Measurements on TlGaSn2Se6 (trigonal, R3) find a density of 5.6301 g/cm³ (X-ray density). r2SCAN+rVV10 predicts that TlGaSn2Se6 (P1) has a calculated density of 5.60 g/cc, a decomposition energy ΔEd (compound minus competing phases) of 26 meV/atom and a cohesive energy of 3.36 eV per atom.

r2SCAN+D3 gives Mg(OH)2·H2O (P2_1, no. 4) a calculated density of 2.33 g/cc and a decomposition energy ΔEd (compound minus competing phases) of 48 meV/atom.

PBE predicts that Mn2Hf3Ta2O13 (Cm) has a calculated density of 7.25 g/cc, a decomposition energy ΔEd (compound minus competing phases) of 66 meV/atom and a cohesive energy of 6.97 eV per atom.

When UNi5 (F-43m) is measured, the density is 11.3 g/cm³. r²SCAN predicts that AuBe5-type UNi5 has a calculated density of 11.71 g/cc, a decomposition energy ΔEd (compound minus competing phases) of 6 meV/atom, a cohesive energy of 5.00 eV per atom and a total density of states (TDOS) at EF of 0.60 per eV per atom.

r²SCAN predicts that ScRh3Tl2 (P-3m1, no. 164) has a calculated density of 12.37 g/cc, a cohesive energy of 4.49 eV per atom and a total density of states (TDOS) at EF of 0.49 per eV per atom.

r²SCAN gives Tb2Pd6P (Fm-3m, no. 225) a calculated density of 10.40 g/cc, a decomposition energy ΔEd (compound minus competing phases) of 54 meV/atom and a total density of states (TDOS) at EF of 0.36 per eV per atom.

r2SCAN+rVV10 gives KNaAu2Se2 (P2_1/m, no. 11) a calculated density of 6.49 g/cc, a decomposition energy ΔEd (compound minus competing phases) of 18 meV/atom and a cohesive energy of 3.25 eV per atom.

r2SCAN+rVV10 gives CsSnS2 (C2, no. 5) a calculated density of 3.71 g/cc, a decomposition energy ΔEd (compound minus competing phases) of 102 meV/atom and a cohesive energy of 3.51 eV per atom.

r²SCAN predicts that TlZrS2 (P6_3/mmc, no. 194) has a calculated density of 6.18 g/cc, a cohesive energy of 4.78 eV per atom and a total density of states (TDOS) at EF of 0.52 per eV per atom.

r2SCAN+rVV10 gives RbScF4 (P4/mbm, no. 127) a calculated density of 3.47 g/cc, a decomposition energy ΔEd (compound minus competing phases) of 39 meV/atom and a cohesive energy of 5.33 eV per atom.

r²SCAN gives CaNb3O6 (P-62m, no. 189) a calculated density of 5.18 g/cc, a decomposition energy ΔEd (compound minus competing phases) of 25 meV/atom, a cohesive energy of 6.71 eV per atom and a total density of states (TDOS) at EF of 0.18 per eV per atom.

r2SCAN+rVV10 gives AuNO3 (I-42m) a calculated density of 5.80 g/cc, a decomposition energy ΔEd (compound minus competing phases) of 131 meV/atom and a cohesive energy of 3.50 eV per atom.

r²SCAN gives LiCaBi (Pnma, no. 62) a calculated density of 5.44 g/cc and a cohesive energy of 2.95 eV per atom.

r²SCAN predicts that RuRh2B3 (P6_3/mmc, no. 194) has a calculated density of 9.26 g/cc, a decomposition energy ΔEd (compound minus competing phases) of 40 meV/atom, a cohesive energy of 6.33 eV per atom and a total density of states (TDOS) at EF of 0.29 per eV per atom.

r2SCAN+rVV10 gives KNiSe2 (R-3m, no. 166) a calculated density of 4.84 g/cc, a decomposition energy ΔEd (compound minus competing phases) of 100 meV/atom, a cohesive energy of 3.47 eV per atom and a total density of states (TDOS) at EF of 0.55 per eV per atom.

r2SCAN+U gives Li5Fe4MoO10 (C2/m, no. 12) a calculated density of 4.63 g/cc and a decomposition energy ΔEd (compound minus competing phases) of 13 meV/atom.

r²SCAN predicts that YSn (I4_1/amd, no. 141) has a calculated density of 6.25 g/cc, a decomposition energy ΔEd (compound minus competing phases) of 17 meV/atom, a cohesive energy of 4.53 eV per atom and a total density of states (TDOS) at EF of 0.76 per eV per atom.

r²SCAN gives Cr2VSe3 (P63/mcm) a calculated density of 5.80 g/cc, a decomposition energy ΔEd (compound minus competing phases) of 42 meV/atom, a cohesive energy of 4.00 eV per atom and a total density of states (TDOS) at EF of 0.29 per eV per atom.

r2SCAN+rVV10 predicts that barium titanium sulfide (Cmc2_1, no. 36) has a calculated density of 4.09 g/cc, a decomposition energy ΔEd (compound minus competing phases) of -26 meV/atom and a cohesive energy of 5.25 eV per atom.

r²SCAN predicts that CsPaO3 (Pm-3m, no. 221) has a calculated density of 7.87 g/cc and a cohesive energy of 6.41 eV per atom.

r²SCAN gives Rb2CdO2 (Pbcn, no. 60) a calculated density of 4.94 g/cc, a decomposition energy ΔEd (compound minus competing phases) of -23 meV/atom and a cohesive energy of 2.90 eV per atom.

PBEsol predicts that CsLiCl2 (C2/c, no. 15) has a calculated density of 3.02 g/cc.

Measurements on ScS (Fm-3m) find a density of 3.59 g/cm³ (pycnometry) and a = 5.192 Å (Guinier powder X-ray diffraction). PBEsol predicts that rock-salt ScS (Fm-3m) has a calculated density of 3.751 g/cc, an avg. NN distance rNN of 2.574 Å, a lattice parameter a of 5.148 Å and a mean bond length between the S site and its 6 nearest neighbours of 2.574 Å.

r²SCAN gives Li2Fe2OSe3 (Pc, no. 7) a calculated density of 4.03 g/cc, a decomposition energy ΔEd (compound minus competing phases) of 17 meV/atom and a cohesive energy of 3.92 eV per atom.

r2SCAN+rVV10 gives H2OF3 (C2, no. 5) a calculated density of 2.04 g/cc, a decomposition energy ΔEd (compound minus competing phases) of 8 meV/atom and a cohesive energy of 2.85 eV per atom.

r2SCAN+rVV10 predicts that Mg(ClO4)2·2H2O (C2/m, no. 12) has a calculated density of 2.41 g/cc, a decomposition energy ΔEd (compound minus competing phases) of 51 meV/atom and a cohesive energy of 3.27 eV per atom.

r2SCAN+rVV10 predicts that RbMgSiSe3 (Cm, no. 8) has a calculated density of 3.79 g/cc and a cohesive energy of 3.73 eV per atom.

r²SCAN predicts that ZrNi4P2 (P4_2/mnm, no. 136) has a calculated density of 7.64 g/cc, a decomposition energy ΔEd (compound minus competing phases) of -20 meV/atom, a cohesive energy of 5.29 eV per atom and a total density of states (TDOS) at EF of 0.82 per eV per atom.

r2SCAN+rVV10 predicts that potassium uranate (I4/mmm, no. 139) has a calculated density of 5.15 g/cc, a decomposition energy ΔEd (compound minus competing phases) of -62 meV/atom and a cohesive energy of 5.62 eV per atom.

r²SCAN gives KCu2O4 (Cmmm, no. 65) a calculated density of 3.57 g/cc, a cohesive energy of 3.62 eV per atom and a total density of states (TDOS) at EF of 0.382 per eV per atom.

r2SCAN+rVV10 predicts that Ge3O4F4 (Pm) has a calculated density of 4.59 g/cc and a cohesive energy of 4.64 eV per atom.

Experiment gives CuV2S4 (spinel, Fd-3m) a density of 4.12 g/cm³ (X-ray density). r²SCAN predicts that CuV2S4 (I4_1/amd, no. 141) has a calculated density of 4.07 g/cc, a decomposition energy ΔEd (compound minus competing phases) of 16 meV/atom, a cohesive energy of 4.58 eV per atom and a total density of states (TDOS) at EF of 0.37 per eV per atom.